Calculated properties

## LaNiRuP2 [I-4m2]
r2SCAN results
unscreened free-electron (Drude) plasma energy: 3.06 eV
minimum Drude plasma frequency over polarization directions: 2.66 eV
energy of the lowest-lying plasmon: 16.56 eV
solar energy absorption of an opaque layer: 44 %
luminous transmittance of a 10 nm thick film: 30 %
spectral width of the indefinite-permittivity range: 0.00 eV

## Y2SiMoO8 [I-4]
r2SCAN results
electron effective mass: 2.70 m_e

## BaSrPd2Ga2Sn4 [Amm2]
r2SCAN results
mean density of states in a window of roughly ±0.2 eV centred on E_F: 0.351 states/eV per atom

## Na3InP2O8 [C2/m]
PBEsol results
cell volume per atom: 12 Å³ per atom
expt.: Na3InP2O8 (P21/m): volume = 11.85 Å³/atom (diffraction)

## Ti3Ta2C4 [C2/m]
PBEsol results
magnetization M: 0.0 μB/atom

## Immm Rb2PtS2(011) on F-43m AlAs(110)
r2SCAN+rVV10 with HSE06 band edges results
valence band lineup (Rb2PtS2 measured from AlAs): 1.14 eV
conduction band lineup (Rb2PtS2 measured from AlAs): 1.57 eV

## K2MgBr2Cl2 [I4/mmm]
HSE06 results
calculated smallest direct band-gap energy E_g,dir: 5.83 eV
calculated band gap with SOC: 5.67 eV

## Pd2AsTe [P-6m2]
r2SCAN results
reflectance (λ = 450 nm): 62 %
reflectance (λ = 550 nm): 69 %
reflectance (λ = 633 nm): 71 %
reflectance (λ = 650 nm): 72 %

## C16H6O8Pb2 [C2/m], v_{O} defect, site 8j at 0.12 0.13 0.33
DD-RSH-CAM results
(2+/+) thermodynamic transition level above the valence band edge: 0.92 eV
(2+/+) thermodynamic transition level below the conduction band edge: 3.24 eV
(+/0) thermodynamic transition level above the valence band edge: 1.79 eV
donor ionization energy (+/0): 2.37 eV
acceptor ionization energy (0/-): 3.57 eV
(0/-) thermodynamic transition level below the conduction band edge: 0.59 eV

## Zn2Ga3AlO8 [R-3m], +3% biaxial strain in the (0001) plane
PBEsol results
remark: doubtful: two programs disagree under PBEsol
strain energy: 21.01 meV atom⁻¹

## Zn4SSe2Te [Pmm2]
MACE-MPA-0+D3(BJ) (machine-learned potential) results
remark: without LO-TO splitting
highest optical phonon frequency at Γ: 288 cm^-1

## amorphous Ga0.8La0.2O1.5 on GaN
r2SCAN with hybrid band edges results
remark: a learned potential made the glass
valence band lineup (GaN measured from Ga0.8La0.2O1.5): 0.968 eV